Computed values

formula & space group & case & lab value & method & remark & result \\
\hline
AuNa₂ & I4/mmm & - & - & r2SCAN+rVV10 & - & computed band gap 0.0 eV \\
CrCs₄SiP₄ & C2/m & - & - & r2SCAN+rVV10 & - & computed least direct gap 0.38 eV \\
AlTi & P-6m2 & biaxial ε_∥ = +2%, (0001) plane & - & EAM (force field) & - & lowest optical phonon at the zone centre (negative if imaginary) 179.4 cm⁻¹ \\
NiGeTe & R-3m & - & - & r2SCAN+rVV10 & - & net moment 0.0 μB/atom \\
Sc₂CaS₄ & Pnma & - & - & r2SCANh & - & net moment 0.0 μB/atom \\
TaHfC₂ & R-3m & F replacing C (FC), 1-in-14 replacement & - & GGA-PBE & - & substitution energy -1.5 eV \\
Mo2S3Se & C2/m & sheet, 2 layers & - & PET-OMat-S+D3(BJ) (machine-learned potential) & - & cleavage energy 0.5 J/m2 \\
NiCuRu₂ & P3m1 & - & - & DFT-LDA & - & density of states within about 0.2 eV of the Fermi level 1.038 states/eV per atom; mean Fermi velocity 3.263 10⁵ m/s \\
4H-Ag & - & starting from the P63/mmc structure & Ag (Fm-3m): bulk modulus 101 GPa & GGA-PBEsol & - & bulk modulus 118 GPa \\
MoCrMgO₄ & Imma & - & - & r2SCAN+U & - & lead of parallel spins over the best other order -125.6 meV per magnetic atom \\
V2CO2 & I-4m2 & sheet, 2 layers & - & PBE+D3(BJ) & - & cleavage energy 0.5 J/m2 \\
Tl₈B₂Se₆BrCl & P3m1 & - & - & r²SCAN & - & energy of formation -0.5 eV/atom \\
WMoCAl & P3m1 & - & - & MACE-MPA-0 (machine-learned potential) & without LO-TO splitting & top optical phonon 478 cm-1 \\
Zn5SbTe3Br & P1 & - & - & r²SCAN & - & density 5.28 g/cm³; energy above competing phases 29 meV/atom; cohesive energy 2.29 eV/atom \\
IrLaP & I4₁md & - & - & r²SCAN & - & density 9.71 g/cm³; energy above competing phases 36 meV/atom; cohesive energy 6.14 eV/atom; states at Fermi level 0.53 per eV per atom \\
YZnGa & P63mc & - & - & r²SCAN & - & net moment 0.0 μB/atom \\
CaCN₂ & R-3m & biaxial ε_∥ = +1.5%, (0001) plane & unstrained CaCN2 (R-3m): volume 14.54 Å³/atom (diffraction) & WC & - & volume 15 Å³/atom \\
ordered TiSe₀.₅S₀.₅ & Imm2 & - & - & r²SCAN & - & density of states within about 0.4 eV of the Fermi level 0.295 states/eV per atom \\
LiZn & - & (111) film, about 14 Å thick, with Mg for the outermost Li & - & r²SCAN & - & work function 3.1 eV \\
PbCsBrCl₂ perovskite & P4/mmm & - & - & r2SCAN+rVV10 & - & density 4.37 g/cm³; energy above competing phases 33 meV/atom; cohesive energy 3.29 eV/atom \\
ReRbO₄ & I4₁/a & - & formation enthalpy -1108 kJ/mol & r²SCAN & - & energy of formation -2.0 eV/atom \\
NbTaLi₂O₆ & R-3 & - & - & GGA-PBEsol & - & mean electronic relative permittivity 5.906; long-wavelength refractive index (mean over directions) 2.430; birefringence (extraordinary less ordinary index) 0.110 \\
KRe3O2N4 & Cm & - & - & HSE & - & computed least direct gap 2.31 eV \\
Al₂ScN₃ & Cmc2₁ & - & - & r²SCAN & - & electronic permittivity 5.02; lowest optical vibration 217 cm⁻¹; highest vibration at Γ, with the longitudinal shift 867 cm⁻¹; largest principal refractive index 2.28; largest principal Born charge of Sc 3.41 e \\